Calculated properties

According to r²SCAN, YPd6Cu5 (Cmmm) has a formation energy of -0.32 eV per atom.

At the r²SCAN level, In3AsS3 (Cm) (remark: doubtful) shows a hole effective mass (harmonic mean over directions) of 0.698 m₀.

At the r²SCAN level, Zr3Rh2IrGa3 (P-62m) shows a real part of the dielectric function at 633 nm of 16 and an imaginary dielectric function ε_2(633 nm) of 20.

According to r²SCAN, PdCu4Sn (F-43m) has a density of 9.731 g/cm^3, an average nearest-neighbor distance ⟨d_NN⟩ of 2.571 Å, a unit-cell edge length a of 6.891 Å and an average nearest-neighbor distance at the 16-coordinate Sn site of 2.889 Å.

At the PBEsol level, SrLa2B15H2 (I4/mmm) (wavelength: 633, thickness: 10) shows a lowest of the three principal plasma energies of 0.70 eV, a second-highest principal plasma energy divided by the highest of 1, a width of the transparency window above the lowest plasmon of 0.39 eV, a 633 nm reflectivity of 20 %, a −ε_1/ε_2 at 633 nm of 0.00 and a CIELAB lightness of 58.

At the rev-vdW-DF2+U level, Eu2Pd3 (Immm) shows a net magnetic moment μ of 2.82 μB per atom.

According to GW (G0W0@r2SCAN), C2N2 (Pbca) (-2% biaxial strain in the (001) plane) has a calculated electronic band gap of 8.96 eV.

According to r²SCAN, La4Al2O (I4/mmm) (on the lattice of La4In2O) has an average nearest-neighbor distance ⟨d_NN⟩ of 2.877 Å and an average nearest-neighbor distance at the 9-coordinate Al site of 3.463 Å.

According to r²SCAN, ZrRhAs (Pnma) has a Drude plasma energy ħΩ_p of 0.85 eV, a root-mean-square Fermi velocity of 2.75 ×10⁵ m/s, a resistivity–mean free path product (ρλ) of 205 ×10⁻¹⁶ Ω m², a lowest plasma frequency ω_p of 0.84 eV, a maximum plasma energy ħω_p of 0.88 eV and a ρλ product along the best axis of 195 ×10⁻¹⁶ Ω m².

At the r2SCAN + SOC level, holes in SrTa2O6 (C2/m) shows a Seebeck coefficient (1e+18 cm⁻³ doping, 600 K) of 803 uV/K, a Seebeck coefficient (1e+19 cm⁻³ doping, 600 K) of 605 uV/K, a Seebeck coefficient (1e+20 cm⁻³ doping, 600 K) of 408 uV/K and a Seebeck coefficient (1e+21 cm⁻³ doping, 600 K) of 222 uV/K.

According to r2SCAN+rVV10, the interface between Ga(010) and Ta2C(01−11) (anti-CdI2 structure) (remark: this method failed its lab check) has a W_sep of 2.59 J/m2, a work of adhesion (capped at twice the metal surface energy) of 2.59 J/m2 and a θ_c of 16 °.

At the PET-MAD-S 1.6 (machine-learned potential) level, In2Ga3BP6 (Pmm2) shows a lowest Γ-point phonon frequency excluding acoustic modes (imaginary reported as negative) of 52.75 1/cm.

At the r2SCAN+rVV10 with HSE06 band edges level, interstitial S in bismuthinite (Bi2S3) (Pnma) (in the growth that favours it most) shows an energy of formation for net charge +4 with the electron chemical potential at the VBM of -1.98 eV, an energy of formation for net charge +3 with the electron chemical potential at the VBM of -0.99 eV, an energy of formation for net charge +2 with the electron chemical potential at the VBM of -0.71 eV, an energy of formation for net charge +1 with the electron chemical potential at the VBM of 0.35 eV, an energy of formation for net charge 0 with the electron chemical potential at the VBM of 0.99 eV and an energy of formation for net charge -1 with the electron chemical potential at the VBM of 3.33 eV.

According to r²SCAN, Sc3RhZn8 (R3m) has a formation energy of -0.43 eV per atom.

At the optPBE-vdW level, a (10-10) film of Nb6CN2 (about 9 Å thick (on the ordered crystal's own axes), with W for the outermost Nb) shows a calculated electronic band gap of 0.00 eV.

At the LDA level, TaNbN2 (P-3m1) (remark: doubtful: it includes the strain energy of another functional's geometry) shows a formation energy of -1.38 eV per atom.

At the PBEsol level, a (11-20)-oriented surface of ZrNbRuC (P-6m2) (6.2 Å film) shows a workfunction of 3.58 eV.

At the r2SCAN-L level, Pt2Mo-type MoNi2 (-4.5% biaxial strain in the (001) plane) shows a cell volume per atom of 11.7 Å³/atom.

At the LDA level, SnSi3 (Imm2) (-1.6% uniaxial strain along [001]) (remark: doubtful: the gap is so narrow that the bands may be crossed or inverted) shows a calculated electronic band gap of 0.08 eV.

At the r2SCAN+U level, ErCrO4 (I41/a) (remark: 4f levels left out) shows an energy above the ground-state hull of 10 meV atom⁻¹, a density of 6.87 g/cm^3 and a net magnetisation without the 4f contribution of 0.00 μB per formula unit.

According to r²SCAN, LiCa2Ge2 (C2/m) has a shear modulus G of 31 GPa and a tensile modulus of 76 GPa.

According to r²SCAN, NbRu6Al5 (Immm) has a ρ_a(300 K) of 17 micro-ohm cm, a b-axis resistivity at room temperature of 17 micro-ohm cm and a resistivity parallel to c at room temperature of 28 micro-ohm cm.

According to r²SCAN, SrB12H12 (P31c) has a bulk modulus of 22 GPa.

According to r2SCAN + SOC, Cs3HgBr5 (Pnma) has a hole-band spin splitting of 0.00 meV, a VB spin-splitting coefficient α of 0.00 eV Å, a conduction band spin-splitting energy of 0.00 meV and a linear spin-splitting coefficient of the conduction band of 0.00 eV Å.

At the HSE06 level, a (010)-oriented surface of Ga2Ge2O7 (C2/m) (8.5 Å film) shows a calculated minimum direct energy gap of 4.668 eV.

At the r²SCAN level, CoNi2ZnN (P4/mmm) shows a Co magnetic moment of 1.37 Bohr magnetons, a Ni magnetic moment of 0.15 Bohr magnetons and a N magnetic moment of 0.11 Bohr magnetons.

At the HSE06 level, CoIrF6 (R-3) (at 3 GPa) shows a net magnetic moment μ of 0.50 μB per atom.

According to r²SCAN, CaLa3Al8 (P3m1) has a ⟨V_Bader⟩(Ca) of 14.5 Å3, a ⟨V_Bader⟩(La) of 23.8 Å3 and a ⟨V_Bader⟩(Al) of 22.6 Å3.

According to HSE06, the (110) surface of ScMoF6 (Fm-3m) (ending in half a plane of F over ScMoF2, from the bulk band edges) has a surface electron affinity of 3.93 eV.

As measured, CaZrF6 (Fm-3m) has a bulk modulus of 37 GPa (300 K). At the r²SCAN level, cubic CaZrF6 shows a bulk modulus of 61 GPa.

According to SCAN, SnSi2O6 (C222) (P2 order with 67% unlike pairs) (remark: doubtful: it includes the strain energy of another functional's geometry) has a formation energy of -2.50 eV per atom.

According to r2SCAN+rVV10 shifted to the HSE06 gap, Y3InTe6 (Cmc2_1) has a calculated excess of the optical onset over the energy gap of 0.35 eV, a direct-transition absorption onset at α = 10 × 10⁴ cm⁻¹ of 2.46 eV, a direct absorption coefficient at 589 nm of 5.4 per μm and an ideal solar cell efficiency η (thickness L = 0.5 μm, direct absorption) of 20.8 %.